## triclinic GaPS2Se2 (#1)
DFT-PBEsol results
remark: without LO-TO splitting
top zone-centre optical mode: 513 cm-1

## cubic Zn3N2 (#206)
DFT-r2SCAN results
remark: without LO-TO splitting
top zone-centre optical mode: 566 cm-1

## orthorhombic BaCaSnAs2 (#36)
PET-MAD-S 1.6 (machine-learned potential) results
remark: without LO-TO splitting
top zone-centre optical mode: 229 cm-1

## monoclinic RhAsP (#14)
DFT-r2SCAN results
remark: without LO-TO splitting
top zone-centre optical mode: 457 cm-1

## cubic FeRhCoSi (#216)
HISS results
remark: without LO-TO splitting
top zone-centre optical mode: 296 cm-1

## Mn7Ru (I4/mmm)
MACE-MPA-0 (machine-learned potential) results
remark: not the ground state; without LO-TO splitting
top zone-centre optical mode: 169 cm-1

## Hg3SeTe2 (I-4m2), -0.75% uniaxial strain along [100]
BEEF-vdW results
remark: without LO-TO splitting
top zone-centre optical mode: 133 cm-1

## triclinic BeCdGeS3O (#1), -1% biaxial strain in the (010) plane
DFT-r2SCAN results
remark: without LO-TO splitting
top zone-centre optical mode: 813 cm-1

## Sc3GaAlN5 (R3m), +3% uniaxial strain along [0001], other dimensions held
DFT-PBEsol results
remark: without LO-TO splitting
top zone-centre optical mode: 722 cm-1

## cubic TaCo (#221), on the lattice of VCo
DFT-r2SCAN results
remark: without LO-TO splitting
top zone-centre optical mode: 268 cm-1

## La4Ga4SeS (C2/m)
SevenNet-l3i5 (machine-learned potential) results
remark: without LO-TO splitting
top zone-centre optical mode: 203 cm-1

## D022 MoNi3 (#139)
DFT-r2SCAN results
remark: without LO-TO splitting
top zone-centre optical mode: 262 cm-1

## orthorhombic Cs4Mg2SnSi (#38)
PET-OMat-S (machine-learned potential) results
remark: without LO-TO splitting
top zone-centre optical mode: 332 cm-1

## Ca4PBr5 (C2/m)
DFT-PBEsol results
remark: without LO-TO splitting
top zone-centre optical mode: 280 cm-1

## Nb3Br8 (R-3m)
r2SCAN+rVV10 results
remark: without LO-TO splitting
top zone-centre optical mode: 308 cm-1
experimental value: highest zone-centre phonon 310 cm⁻¹ (300 K, polarized Raman scattering)

## tetragonal BaO2 (I4/mmm)
r2SCAN0 results
remark: without LO-TO splitting
top zone-centre optical mode: 979 cm-1
experimental value: highest zone-centre phonon 843 cm⁻¹ (powder, Raman)